AlB2N2P (space group P3m1) | r2SCAN+D3(BJ) | formation energy: -0.6 eV per atom
Tl2TiI2Br4 (space group I4/mmm) | r2SCAN+rVV10 | formation energy: -1.1 eV per atom
CsTlAg$_{2}$Br$_{4}$ (space group I222, No. 23) | r2SCAN+rVV10 | formation energy: -0.9 eV per atom
Co$_{4}$SnSe$_{8}$ (space group F$\bar{4}$3m, No. 216) | DFT (r2SCAN) | formation energy: -0.3 eV per atom
MgZnAl$_{4}$Se$_{8}$ (space group R3m, No. 160) | DFT (r2SCAN) | formation energy: -1.0 eV per atom
LiCuSi2B12 (space group C2/m) | DFT (r2SCAN) | formation energy: -0.1 eV per atom
TiPtCoAl (space group F$\bar{4}$3m, No. 216) | SCAN (remark: not the ground state) | formation energy: -1.1 eV per atom
CuFO3Sb (space group P-1) | r2SCAN+U | formation energy: -1.4 eV per atom
perovskite KTaO$_{3}$ | DFT (LDA) | formation energy: -3.0 eV per atom [experiment: formation enthalpy = -1408 kJ/mol (perovskite, powder, calorimetry)]
TiAlMo5 (space group Fmm2) | MACE-MPA-0 (machine-learned potential) | formation energy: -0.1 eV per atom
Ag$_{2}$SiSe$_{3}$ (space group Cmc2$_{1}$, No. 36) | BLYP (remark: doubtful: it includes the strain energy of another functional's geometry) | formation energy: -0.3 eV per atom
SmBiMoO5 (space group P4/m) | r2SCAN+rVV10 | formation energy: -2.3 eV per atom